tetragonal SrBe₂N₂ in I4/mcm by r2SCAN, at 300 K with vibrations -> equilibrium volume at 300 K (r2SCAN + phonons) 12.04 Å3/atom [lab value: volume 11.93 Å³/atom (diffraction)]